First-principles data

Ge2SiC in No. 115, uniaxial strain ε = -1% along [001] by r²SCAN → computed bandgap energy 0.00 eV
Ti2MnIr in No. 123 by GGA-PBEsol → computed bandgap energy 0.00 eV
SrBeO2 in I-42d by r²SCAN → computed bandgap energy 5.34 eV
YAuO2 in No. 194 by LDA → computed bandgap energy 2.58 eV
HgCrO4 (mercuric chromate) in No. 63 by HSE → computed bandgap energy 2.73 eV
Ra2BeF6 in No. 139 by r2SCAN0 → computed bandgap energy 10.44 eV
LiBaBr3 in No. 63 by HSE → computed bandgap energy 5.17 eV
soda niter (sodium nitrate) by HSE → computed bandgap energy 5.17 eV
MgHgS2 in No. 115 by PBE+D3(BJ) → computed bandgap energy 1.09 eV
K2CoTlH6 in No. 225 by r²SCAN → computed bandgap energy 1.86 eV
NaInSe2 in No. 166, under 1 GPa pressure by HSE06@PBE → computed bandgap energy 1.81 eV
WP (tungsten phosphide) in No. 109 by GGA-PBEsol → computed bandgap energy 0.00 eV; vs measured: WP (B31, Pnma): band gap 0 eV (a metal, no gap)
zinc-blende mercury telluride by HSE06+D3(BJ) → computed bandgap energy 0.00 eV; vs measured: band gap 0.0 eV (zincblende, 298 K, zero-gap, direct)
HfZrO4 (HZO) in No. 65, (100)-oriented surface, t_film = 6.8 Å by GGA-PBE → computed bandgap energy 4.03 eV
Hg2Be2S3Se in No. 156 by r²SCAN → computed bandgap energy 0.78 eV
Cd5Te4Cl2 in P-4m2 by G0W0 with spin-orbit coupling → computed bandgap energy 1.67 eV
AgCuB2S4 in No. 82 by DD-r2SCANH with spin-orbit coupling → computed bandgap energy 2.98 eV
SrBi2Te4 in No. 166, start: r²SCAN by GW (G0W0 from r2SCAN) → computed bandgap energy 1.42 eV
ZrO2 in P63/mmc by GGA-PBE → computed bandgap energy 0.79 eV; vs measured: ZrO2 (phase not stated): band gap 5.8 eV (indirect)
CdClF in No. 74 by HSE → computed bandgap energy 4.29 eV
TiNb2CN2 in No. 187 by HSE → computed bandgap energy 0.00 eV
B1 calcium telluride, (111) biaxial strain, ε∥ = -3%, ε⊥ = 0 by GGA-PBE → computed bandgap energy 1.16 eV; vs measured: unstrained CaTe (Fm-3m): optical gap 4.1 eV
Hg4CoI10 in No. 82 by r2SCAN+U → computed bandgap energy 2.33 eV
PtCuAl2 in P4/mmm by r²SCAN → computed bandgap energy 0.00 eV
half-Heusler TiCoSb in F-43m, at 8 GPa by GW (G0W0 from PBE) → computed bandgap energy 1.41 eV
BeBrCl in No. 65 by r2SCAN+rVV10 → computed bandgap energy 6.14 eV
Sr2GdTaO6 in I4/m by HSE → computed bandgap energy 5.24 eV
KCaICl2 in Cmcm by DD-RSH-CAM with spin-orbit coupling → computed bandgap energy 6.35 eV
IrF3 in C2/m by HSE → computed bandgap energy 3.71 eV
AgP2 (silver diphosphide) in No. 14, shear strain of +1.5% between the [001] and [010] directions by PBE0 → computed bandgap energy 1.99 eV
Ge3HfO8 in No. 10 by HSE06@PBE → computed bandgap energy 3.42 eV
La2PI in No. 166 by r²SCAN → computed bandgap energy 0.00 eV